- hexagonal lithium tantalum selenide (LiTaSe2) (P-6m2): DFT (PBEsol) conduction-band effective mass 0.53 mₑ
- monoclinic niobium vanadium nitride (NbV3N5) (Cm): DFT (PBEsol) density of states within about 0.4 eV of the Fermi energy 0.508 states/eV per atom, energy of mixing ΔE_mix (reference states: Nb4N5 and V4N5, both in space group I4/m) 27.16 meV/atom
- cubic spinel Ge3N4: DFT (r2SCAN) high-frequency dielectric constant ε∞ 6.31, ε0 − ε∞ 8.47, refractive index n 2.51, birefringence Δn 0.000, reflectivity below the band gap 0.185, electronic polarizability 10.6 Å³ per formula unit; vs measured: refractive index = 2.4 (Brillouin scattering combined with laser ultrasonics)
- orthorhombic Ca-Ag-Al compound CaAg5Al7 (Imm2): DFT (r2SCAN) shear elastic modulus 52.6 GPa, E 132 GPa, Poisson's ratio ν 0.26, ρ_calc 5.55 g/cm^3, bulk modulus B 91.8 GPa, AU 0.03
- hexagonal calcium oxide (CaO) (P63/mmc), at 600 K: DFT (r2SCAN) single-grain lattice thermal conductivity κl (a axis, 100 nm grain) 9.2 W/m-K, κL along b in a single 100 nm grain 9.2 W/m-K, c-axis lattice thermal conductivity of a single 100 nm grain 20 W/m-K
- monoclinic barium lanthanum neptunium nitride (Ba2La3NpN6) (C2/m): DFT (r2SCAN) magnitude of the spin contribution to the neptunium magnetic moment in the presence of SOC 1.27 Bohr magnetons, total spin mag. moment incl. SO coupling 1.47 μB per formula unit
- La5AuTe4 (I4/mmm): r²SCAN+rVV10 E_f -1.61 eV per atom
- tetragonal Ru-Cu-Al compound RuCu3Al4 (P4/mmm): DFT (r2SCAN) min. optical phonon freq. at Γ (imag. as negative) 101.5 cm-1
- 2H-S2W, vacancy–H defect pair (V_{W}–H_{i}): hybrid DFT (HSE06) pair binding energy for p-type limit, EF = Ev (energy cost of separating the pair) 1.52 eV, pair binding energy for EF = Ev + Eg/2 (energy cost of separating the pair) 2.18 eV, pair binding energy for neutral defects (energy cost of separating the pair) 2.54 eV
- trigonal H8N2S13W3 (P31m): HSE06+D3 calculated VBM–CBM gap 2.66 eV
- CsK2Sb (Fm-3m), holes: r²SCAN + spin-orbit coupling absolute Seebeck coefficient S(T = 900 K) at doping level N = 1e+18 cm⁻³ 768 μV/K, absolute Seebeck coefficient S(T = 900 K) at doping level N = 1e+19 cm⁻³ 571 μV/K, absolute Seebeck coefficient S(T = 900 K) at doping level N = 1e+20 cm⁻³ 373 μV/K, absolute Seebeck coefficient S(T = 900 K) at doping level N = 1e+21 cm⁻³ 176 μV/K
- monoclinic scandium magnesium antimonide (Sc5MgSb6) (C2/m): r²SCAN+rVV10 E_f -0.96 eV per atom
- hexagonal Sc-Ir-In-Sn compound Sc3IrIn3Sn2 (P-62m): DFT (r2SCAN) plasma frequency 2.67 eV, Fermi velocity vF (rms) 4.48 ×10⁵ m/s, ρ0 × λ 32.0 ×10⁻¹⁶ Ω m², minimum plasma frequency 2.64 eV, ωp,max 2.73 eV, ρλ product along the best axis 26.3 ×10⁻¹⁶ Ω m²
- tetragonal Sr-Zr-Pt compound SrZr2Pt2 (I4/mmm): DFT (r2SCAN) σ_abs/V for a small spherical nanoparticle in water at λ = 400–700 nm 19 μm²/μm³, σ_abs/V for a small spherical nanoparticle in water at λ = 700–1350 nm 8.3 μm²/μm³
- tetragonal Ti-Co-Ga compound Ti3Co2Ga (P4/mmm): DFT (r2SCAN) DOS at EF 0.57 per eV per atom
- C9H10HoNO9 (P-1): r²SCAN+rVV10 average Bader charge of N -1.33 e, average Bader charge of H 0.35 e, average Bader charge of Ho 2.32 e, average Bader charge of C 0.78 e, average Bader charge of O -1.27 e
- monoclinic Sc-Hf-Zr compound Sc6HfZr5 (C2/m): DFT (r2SCAN) σ_abs/V for a small spherical nanoparticle in water at λ = 400–700 nm 19 μm²/μm³, σ_abs/V for a small spherical nanoparticle in water at λ = 700–1350 nm 5.0 μm²/μm³
- pyrochlore Gd2Ir2O7, neutral Ir vacancy, 44-atom cell: DFT (PBEsol) density of states within about 0.4 eV of the Fermi energy 0.500 states/eV per atom, spin polarization around the Fermi energy 1.30 %, total spin moment ms of the cell 55.63 Bohr magnetons, largest atomic spin magnetic moment 6.826 Bohr magnetons
- orthorhombic Br4S (Ama2): r²SCAN+rVV10 cell volume per atom 30.8 Å³ per atom
- In0.5625Al0.4375As/Al0.375Ga0.625As0.25Sb0.75 on InP0.75Sb0.25(001): HSE06 + spin-orbit coupling valence band lineup (In0.5625Al0.4375As measured from Al0.375Ga0.625As0.25Sb0.75) -0.516 eV, calculated Eg(In0.5625Al0.4375As) 1.02 eV
- tetragonal Y-Mg-Hf compound Y2MgHf (P4/mmm): DFT (r2SCAN) fractional change in magnetic moment per fractional change in volume 8.71, bulk modulus B 49.5 GPa
- monoclinic sodium copper uranium sulfide (Na2Cu2US4) (C2/m): DFT (r2SCAN) average Bader volume of Na 9.9 Å3, average Bader volume of Cu 12.9 Å3, average Bader volume of U 19.0 Å3, average Bader volume of S 28.9 Å3
- monoclinic strontium copper arsenide (SrCu3As2) (C2/m): DFT (r2SCAN) E_f -0.50 eV per atom
- monoclinic ErO2TeY (P21/m): DFT (r2SCAN) erbium 5d occupation number per atom 1.4, occupied Er 5d band centre relative to the VBM -4.10 eV, yttrium 4d occupation number per atom 1.4, occupied Y 4d band centre relative to the VBM -4.09 eV, oxygen 2p occupation number per atom 4.9, occupied O 2p band centre relative to the VBM -4.20 eV